Simulation summary

Within r2SCAN, the AgInP2O7(100) surface [P21/c] is found to have an E_vac − E_VBM of 6.91 eV.
Within r2SCAN+U, Li2CrF6 [P21/c] is found to have a magnetic moment per atom of 0.22 μB/atom.
ZrTe3(001) deposited on KO(110) was studied in r2SCAN+rVV10, where its smallest cross-interface atomic separation equals 3.43 angstrom and its dipole-induced potential shift at the interface equals 2.38 eV.
Tl2ZnSnCl6 [P1] was studied in r2SCAN+rVV10 shifted to the HSE06 gap, where its direct absorption edge (α = 1 μm⁻¹) equals 3.82 eV, its calculated absorption edge offset above E_g equals 0.02 eV, its direct absorption edge (α = 10 μm⁻¹) equals 4.21 eV, its direct absorption coefficient at 589 nm equals 0.00 per μm and its photovoltaic efficiency limit of a 0.5 μm film from direct optical transitions equals 0.2 %.
Within HSE06, CsPaI6 [R-3m] is found to have a calculated bandgap of 2.21 eV.
Within r2SCAN, MgPtGa2 [Cmcm] is found to have a ρλ figure of merit along the worst transport axis of 19.2 ×10⁻¹⁶ Ω m².
BaAg3In [I4mm] was studied in r2SCAN, where its density ρ equals 7.30 g cm⁻³.
Within r2SCAN, Ba2HfSnO6 [Fm-3m] is found to have an average phonon frequency of the Ba atoms of 107 cm^-1, an average phonon frequency of the Hf atoms of 168 cm^-1, an average phonon frequency of the Sn atoms of 223 cm^-1 and an average phonon frequency of the O atoms of 388 cm^-1.
Within r2SCAN+rVV10, TiCuSn [P63mc] is found to have a ħω_p,a of 1.37 eV, a plasma frequency along the b axis of 1.37 eV, an ω_p,c of 2.95 eV and a max. eigenvalue of the ω_p tensor of 2.95 eV.
Within r2SCAN, SrRuRhB2 [I-4m2] is found to have a spectral position of the reflectivity minimum of 460 nm and a reflectance at the dip of 30 %.
Within r2SCAN+U+rVV10, KLiCrCl6 [C2] is found to have a saturation magnetization of 0.10 T.
Tl3InF4 [Pmn21] was studied in r2SCAN+rVV10, where its average partial charge on thallium by Bader partitioning equals 0.76 e, its average partial charge on indium by Bader partitioning equals 0.92 e and its average partial charge on fluorine by Bader partitioning equals -0.80 e.
melt-quenched amorphous Ge17Se69Sn14 was studied in r2SCAN+rVV10 (remark: a learned potential made the glass), where its harmonic specific heat at 500 K equals 0.293 kJ/(kg K) and its harmonic specific heat at 600 K equals 0.295 kJ/(kg K).
Ti2Ni2GaSb [I-42d] (at 600 K) was studied in r2SCAN, where its κ_L along a in a single 100 nm grain equals 4.6 W/m·K, its single-grain lattice thermal conductivity κ_l (b axis, 100 nm grain) equals 4.6 W/m·K and its lattice thermal conductivity along the c axis within a single 100 nm grain equals 4.2 W/m·K.
Within PBEsol, BaSrLi2P2 [P-3m1] is found to have a harmonic mean of the directional hole effective masses of 0.235 m0.
Within r2SCAN+rVV10, AgScZrSe4 [Imma] is found to have a bandgap pressure coefficient α_P of -38.7 meV/GPa, a calculated bandgap volume deformation potential α_V of 2.63 eV, a calculated logarithmic volume derivative of the minimum direct bandgap of 2.63 eV and a bulk modulus under hydrostatic loading of 67.8 GPa.
Na4UO5 [I4/m] (+2.25% uniaxial strain along [001], other dimensions held) was studied in r2SCAN, where its static ε_r equals 12.0.
A single tungsten impurity atom in Ti4CN3 [Pm-3m] was studied in r2SCAN, where its ΔH_sol(W) equals 1.01 eV, its W dissolution enthalpy under solute-saturated conditions equals 1.36 eV and its W solute misfit volume ΔV equals 0.8 Å³.
Within GFN1-xTB (tight binding), CoNb6 [I4/mmm] is found to have a volume of 17.2 Å³ per atom.
the Ti5TaC6(10-1) surface [C2/m] (Ti5TaC6 termination above Ti5TaC6) was studied in r2SCAN, where its half the trace of the surface stress tensor (tensile positive) equals 3.7 N/m.
InTaO4 [Pnc2] was studied in r2SCAN (remark: without LO-TO splitting), where its maximum zone-center phonon frequency (no LO-TO splitting) equals 849 cm^-1. Measurements on InTaO4 (P2/c) find a highest zone-centre phonon of 829 cm⁻¹ (powder, Raman scattering).
Within r2SCAN, Lu2MgGe2 [P4/mbm] (remark: metallic, and in good metals electrons carry most of the heat) is found to have a Pugh ratio (K/G) of 1.26, a longitudinal wave velocity of 4.56 km/s, a transverse sound velocity of 2.83 km/s, a Debye sound velocity v_D of 3.12 km/s, a θ_Debye of 337 K and a lower limit of lattice thermal conductivity of 0.75 W/m·K.
Within rev-vdW-DF2, SnSi4C7 [Amm2] (on the lattice of GeSi4C7) is found to have a density of states N(E) averaged over approximately E_F ± 0.4 eV of 0.208 states/eV per atom.
Ta2CuRuNi2Ga2 [C222] was studied in PBEsol, where its θ_D^el equals 316.9 K.
Within r2SCAN and HSE06, Gd3(SeO3)4F [P63mc] (remark: has imaginary modes) is found to have an ε_∞ of 2.94, a lattice contribution to the static dielectric constant of 4.60, a refraction index of 1.72, a birefringence Δn of 0.017, a below-bandgap Fresnel reflectance of 0.069 and an electronic polarizability α_e of 30.8 Å³ per formula unit.
Sc4Ru2Sn5 [P2/m] was studied in r2SCAN, where its spectral position of the reflectivity minimum equals 460 nm and its reflectance at the dip equals 54 %.
Hafnium-site silicon next to hafnium-site silicon (Si_Hf–Si_Hf) in o-HfO2 [Pca21] was studied in HSE06, where its spin magnetic moment in the +1 charge state equals 1 μB, its spin magnetic moment in the 0 charge state equals 0 μB and its spin magnetic moment in the -2 charge state equals 0 μB.
the SrAu2SnS4(101) surface [I222] (half a plane of Au termination above S, from the bulk band edges) was studied in HSE06, where its surface electron affinity χ equals 4.45 eV.
Within r2SCAN, Ag2SiS2Te [Imm2] (remark: without LO-TO splitting) is found to have a maximum zone-center phonon frequency (no LO-TO splitting) of 551 cm^-1.
NiRu2B2 [P4/mbm] was studied in r2SCAN, where its free-carrier plasma frequency equals 3.87 eV, its RMS Fermi velocity equals 2.99 ×10⁵ m/s, its figure of merit ρ_0λ equals 11.0 ×10⁻¹⁶ Ω m², its lowest plasma frequency ω_p equals 3.82 eV, its maximum plasma energy ħω_p equals 3.97 eV and its ρλ along the most favorable axis equals 9.80 ×10⁻¹⁶ Ω m².
Ga on Zr's site next to a vacancy of O in monoclinic ZrO2 [P21/c] was studied in HSE06, where its association energy (isolated defects minus complex) for E_F at midgap equals 1.20 eV, its association energy (isolated defects minus complex) for E_F at the CBM equals 1.37 eV and its association energy (isolated defects minus complex) for neutral defects equals 3.87 eV.
RuRh2 [Immm] was studied in LDA (remark: doubtful: it includes the strain energy of another functional's geometry), where its E_form equals 0.02 eV per atom.